Formula; Symmetry; System; Method; Isotropic Poisson ratio (VRH); Aggregate compressional wave velocity V_P [km s⁻¹]; Polycrystalline shear wave velocity [km s⁻¹]; Θ_D (elastic) [K]; experiment
Heusler NbRu2Al; -; under 9 GPa; DFT-PBEsol; 0.294; 7.013; 3.788; 523.8; -
zinc-blende GaAs; F-43m; at 4 GPa; DFT-PBEsol; 0.280; 5.128; 2.835; 337.9; GaAs (F-43m) at ambient pressure: Poisson's ratio = 0.24, longitudinal speed of sound = 5.15 km/s (acoustic velocity for backward Brillouin scattering), transverse speed of sound = 3.35 km/s (300 K), Debye temperature = 350 K
rock-salt RbCl; No. 225; -; DFT-PBE; 0.271; 3.024; 1.694; 167.7; Poisson's ratio = 0.298 (NaCl structure, polycrystal, 298 K, Voigt-Reuss-Hill average of single-crystal constants, from single-crystal elastic constants), longitudinal speed of sound = 3.07 km/s (rock salt, 300 K, Hill average of single-crystal elastic constants, ultrasonic pulse), transverse speed of sound = 1.65 km/s (rock salt, 300 K, Hill average of single-crystal elastic constants, resonance), Debye temperature = 168 K (NaCl type, calorimetric)
rock-salt RbF; Fm-3m; -; DFT-PBEsol; 0.286; 3.501; 1.917; 226.9; Poisson's ratio = 0.299 (NaCl structure, polycrystal, 298 K, Voigt-Reuss-Hill average of single-crystal constants, from single-crystal elastic constants), longitudinal speed of sound = 3.416 km/s (rock salt, 295 K, Hill average of single-crystal constants, ultrasonic pulse), transverse speed of sound = 1.82 km/s (rock salt, polycrystal), Debye temperature = 222 K (rocksalt, from elastic constants, zero-temperature value from experimental elastic constants)
KTaSe3; No. 221; -; r2SCAN+rVV10; 0.288; 4.617; 2.518; 282.2; -
B1 SrS; -; shear strain of +3% between the [001] and [110] directions; DFT-PBEsol; 0.233; 5.154; 3.040; 336.1; -
rock-salt LiBr; Fm-3m; -; DFT-PBE; 0.241; 3.706; 2.165; 259.4; Poisson's ratio = 0.256 (298 K, isotropic value quoted from compiled elastic data), longitudinal speed of sound = 3.624 km/s (rock salt, 295 K, Hill average of single-crystal elastic constants, ultrasonic pulse), transverse speed of sound = 2.083 km/s (rock salt, 295 K, Hill average of single-crystal elastic constants, ultrasonic pulse), Debye temperature = 245 K
L12 AuCu3; Pm-3m; -; DFT-PBEsol; 0.353; 4.461; 2.127; 304.8; Debye temperature = 285 K (calorimetric, ordered)